Calculated properties

CsCeCrO$_4$ in Imma by r2SCAN+U -> m*$_h$,b 2.9 m_e, effective mass of holes in the a direction 3.3 m_e, hole eff. mass (c direction) 4.3 m_e
Pb$_2$SeTe in P$\bar{3}$m1 by SG4 -> ΔE$_f$ -0.3 eV per atom
Fd-3m La2Hf2O7(110) on P2/c Lu2WO6(001) by r2SCAN+rVV10 -> W$_{sep}$ 1.77 J m-2, minimum distance across the interface d$_{min}$ 1.90 Å, interface dipole -0.39 eV
Mg$_2$ZnGa in I4/mcm, (210) face by r²SCAN -> surface formation energy 0.7 J m-2
La$_6$Ni$_2$Bi in Immm by r²SCAN -> V/N 31 Å3/atom
HgZnS$_2$ in Pmn2$_1$ by r2SCAN+SOC (remark: The undoped crystal's own electrons and holes change the coefficient by 10 μV/K or more up to 10¹⁸ per cm³ at 900 K, and the second set's often at heavier doping and lower temperature too. Those values hang on the gap, and on giving electrons and holes the same relaxation time. r2SCAN usually makes a gap too narrow. HSE06 gives these bands a gap of 1.48 eV) -> undoped Seebeck coefficient at 600 K in the density-of-states scattering model -697 μV/K, undoped Seebeck coefficient at 900 K in the density-of-states scattering model -458 μV/K
Sc2In2N in R-3m by r²SCAN -> plasma frequency ω$_p$ 5.0 eV, root-mean-square Fermi velocity 0.57 ×10⁶ m/s, ħω_ln 17 meV, Allen–Dynes root-mean-square phonon frequency ω$_2$ 28 meV, Eliashberg function moment 2∫ω α²F(ω) dω 370 meV², energy below which phonons contribute 50% of the EPC constant λ 17 meV
Ba$_4$Bi$_3$ScO$_{12}$ in Im$\bar{3}$m by r²SCAN -> occupation n_5p per Ba atom 5.9, occupied Ba 5p band centre relative to E$_F$ -12.41 eV, occupation n_6s per Bi atom 1.2, occupied Bi 6s band centre relative to E$_F$ -9.32 eV, occupation n_6p per Bi atom 1.1, occupied Bi 6p band centre relative to E$_F$ -5.33 eV
Fe$_5$Rh$_4$Pt in P4/mmm by r2SCAN+SOC -> MAE per unit volume -4.08 MJ/m³, magneto-crystalline anisotropy energy E$_{MCA}$ -0.69 meV per magnetic atom
Cu on InGaAs2(110) by r2SCAN with HSE06 band edges (remark: this method failed a lab check: a barrier's change between two contacts on one III–V crystal; this method failed a lab check: a barrier's change between two nitrides or other such compounds on Si or Ge) -> p-type Schottky barrier 0.551 eV
MgZn$_3$S$_4$ in I$\bar{4}$2m, vanadium atom occupying a Mg lattice site by r2SCAN with HSE06 band edges -> free-to-bound emission linewidth at 300 K (hole capture in charge state 0) 0.42 eV
PdGeS in Pca2$_1$, As atom occupying a Ge lattice site, substituted fraction x = 1/8 by r²SCAN -> substitutional energy 0.3 eV
rock-salt CrN in Fm-3m by r2SCAN-L -> V/N 9 Å3/atom; vs experiment: volume 8.92 Å³/atom (diffraction)
Ca$_{12}$Ag$_6$Ga in Im$\bar{3}$ by r²SCAN -> electric field gradient V$_{zz}$ at Ga 0.00 ×10²¹ V/m²
Sr$_4$SbBiO in I4mm by r2SCAN-L -> average electron effective mass 0.25 m_e
Hf$_3$S$_4$Te$_2$ in C2/m, two-dimensional crystal, thickness of 2 layers by LDA -> near-Fermi-level density of states (DOS, window half-width ≈ 0.2 eV) 0.164 states/eV per atom